Computed values

We ran r2SCAN+rVV10 on CuBe2GaSe4 [I-4] and found that its average volume per atom is 19.1 Å^3/atom.

As measured, C10H18MnN4O10 (C2/m) has a volume of 9.31 Å³/atom (100 K, diffraction). When C10H18MnN4O10 [C2/m] is calculated with r2SCAN+U+rVV10, the average volume per atom is 8.8 Å^3/atom.

We ran r2SCAN on Eu2VSbO7 [Ima2] and found that its average volume per atom is 12.7 Å^3/atom.

We ran r2SCAN on OPSiU [Pmc2_1] and found that its average volume per atom is 19.3 Å^3/atom.

We ran r2SCAN on calcium magnesium nitride (CaMgN2) [R-3m] and found that its average volume per atom is 13.7 Å^3/atom.

When C1b AuMnSn is calculated with r2SCAN, the average volume per atom is 21.3 Å^3/atom.

When Ag3CdIn4 [I4/mmm] is calculated with r2SCAN+rVV10, the average volume per atom is 20.8 Å^3/atom.

In the lab, NdAlO3 (R-3c) shows a volume of 10.69 Å³/atom (diffraction). We ran r2SCAN on cubic perovskite neodymium aluminum oxide and found that its average volume per atom is 10.5 Å^3/atom.

When SiGeCl4 [Pmn21] (+1% biaxial strain in the (100) plane) is calculated with HSE06+D3, the average volume per atom is 31.0 Å^3/atom.

We ran r2SCAN+U on CuVF4 [P1] and found that its average volume per atom is 12.3 Å^3/atom.

When Hg2GeO4 (Fddd) is measured, the volume is 14.35 Å³/atom (diffraction). We ran r2SCAN+rVV10 on Hg2GeO4 [Fddd] and found that its average volume per atom is 14.3 Å^3/atom.

We ran PBEsol on lithium yttrium selenide (LiYSe2) [P3m1] and found that its average volume per atom is 24.4 Å^3/atom.

We ran r2SCAN on CdCu4S4Se4Si2Zn [P1] and found that its average volume per atom is 20.1 Å^3/atom.

We ran r2SCAN+rVV10 on potassium sodium thallium iodide (K2Na3TlI6) [C2/m] and found that its average volume per atom is 37.5 Å^3/atom.

When Ir2Ge3 [R-3c] is calculated with r2SCAN, the average volume per atom is 18.0 Å^3/atom.

When InAl4P3As2 [Imm2] (-2.4% biaxial strain in the (001) plane) is calculated with GFN1-xTB (tight binding), the average volume per atom is 21.8 Å^3/atom.

When Mg2CdY3Cu3 intermetallic [Amm2] is calculated with r2SCAN+D3(BJ)-ATM, the average volume per atom is 20.7 Å^3/atom.

As measured, CsGaTe2 (C2/c) has a volume of 38.40 Å³/atom (diffraction). When cesium gallium telluride (CsGaTe2) [C2] is calculated with PBEsol, the average volume per atom is 45.6 Å^3/atom.

When Al2In2N3Sb [Pm] (+3% biaxial strain parallel to (100)) is calculated with r2SCAN+SOC, the average volume per atom is 17.3 Å^3/atom.

We ran r2SCAN on As7In8Sb [F-43m] and found that its average volume per atom is 29.3 Å^3/atom.

We ran r2SCAN on La2Pd4ZnSn3 [P-4m2] and found that its average volume per atom is 22.0 Å^3/atom.

We ran LDA on Hg3S2Se2Zn [P3m1] (uniaxially strained by +1% along [1-100]) and found that its average volume per atom is 24.9 Å^3/atom.

We ran r2SCAN on CoPt2 intermetallic [I4/mmm] and found that its average volume per atom is 14.0 Å^3/atom.

We ran LDA on InAlSe2 [I-42d] and found that its average volume per atom is 25.3 Å^3/atom.

When WMo3 [Cmmm] is calculated with rev-vdW-DF2, the average volume per atom is 15.7 Å^3/atom.

We ran PBEsol on GeNi3PdRu2Si2 [Ama2] and found that its average volume per atom is 12.2 Å^3/atom.

When hafnium tantalum bismuth arsenide (Hf3TaBi2As2) [P3m1] is calculated with r2SCAN, the average volume per atom is 21.9 Å^3/atom.

We ran r2SCAN+SOC on titanium tungsten molybdenum silicide (TiWMo2Si8) [P4/mmm] and found that its average volume per atom is 13.5 Å^3/atom.

When HgMg2SeTe3Zn [Cm] is calculated with r2SCAN, the average volume per atom is 31.1 Å^3/atom.

When LaTaO4 (Pbca) is measured, the volume is 13.66 Å³/atom (diffraction). When lanthanum orthotantalate (LaTaO4) [Pbca] is calculated with HSE06, the average volume per atom is 13.8 Å^3/atom.

When U2Ni2In intermetallic [P4/mbm] (+2.4% biaxial strain parallel to (001)) is calculated with PET-OMat-S (machine-learned potential), the average volume per atom is 19.3 Å^3/atom.

We ran r2SCAN+rVV10 on Cs5KH6 [C2/m] and found that its average volume per atom is 29.5 Å^3/atom.